{"formula": "NaTl-type LiGa", "xc": "DFT (PBE)", "atomic volume [Å³ per atom]": 15.6, "measured": "volume = 14.54 Å³/atom (diffraction)"}
{"formula": "V2NiSb2", "sg": "P-6m2", "xc": "r2SCAN+rVV10", "enthalpy of formation [eV per atom]": -0.22}
{"formula": "Ce3Ni6Al14Ge6", "sg": "P-3m1", "xc": "DFT (r2SCAN)", "theoretical density [g/cm3]": 5.13, "decomposition energy (negative if stable) [meV per atom]": 107, "E_coh [eV per atom]": 4.40, "DOS at the Fermi level [per eV per atom]": 0.85}
{"formula": "Tl5Te3", "sg": "I4/mcm", "xc": "DFT (PBE)", "net spin moment [μB per atom]": 0.00}
{"formula": "TaSnS4", "case": "free-standing 2D crystal, +1.2% equibiaxial in-plane strain", "xc": "DFT-LDA", "remark": "doubtful", "ΔE vs. the undeformed cell [meV per atom]": 2.672}
{"formula": "TiCoIr2", "sg": "P4mm", "xc": "DFT (PBEsol)", "softest optical mode frequency at q = 0 (negative if unstable) [cm^-1]": 112.5}
{"formula": "LaY2Co2", "sg": "R-3m", "xc": "DFT (PBEsol)", "theoretical density [g/cm3]": 5.93, "DOS at the Fermi level [per eV per atom]": 1.37}
{"formula": "LiPt2Be", "sg": "Fm-3m", "xc": "DFT (r2SCAN)", "theoretical density [g/cm3]": 14.51, "decomposition energy (negative if stable) [meV per atom]": 19, "E_coh [eV per atom]": 4.91, "DOS at the Fermi level [per eV per atom]": 0.22}
{"formula": "ScAl2N3", "sg": "I-4m2", "xc": "DFT-LDA", "conduction-band effective mass [m_e]": 0.45}
{"formula": "Mn3Ga2Al", "sg": "Cmmm", "xc": "DFT (PBE)", "net spin moment [μB per atom]": 1.23}
{"formula": "Ni5O6", "sg": "C2/m", "xc": "DFT (r2SCAN)", "theoretical density [g/cm3]": 6.21, "E_coh [eV per atom]": 4.77}
{"formula": "PbAuBr3", "sg": "P2_1/c", "xc": "r2SCAN+rVV10", "net spin moment [μB per atom]": 0.00}
{"formula": "CdZn2S2Te", "sg": "P3m1", "xc": "PET-OMAD-S (machine-learned potential)", "enthalpy of formation [eV per atom]": -0.57}
{"formula": "NeLaOBr", "sg": "P4/nmm", "xc": "r2SCAN+rVV10", "compression modulus [GPa]": 23}
{"formula": "Cs4Cd2Br3Cl5", "sg": "Pm", "xc": "hybrid DFT (HSE06)", "calculated min. direct gap [eV]": 5.08}
{"formula": "Ca2N", "sg": "R-3m", "xc": "DFT (PBE)", "theoretical density [g/cm3]": 2.17, "decomposition energy (negative if stable) [meV per atom]": -75, "E_coh [eV per atom]": 3.78, "DOS at the Fermi level [per eV per atom]": 0.30}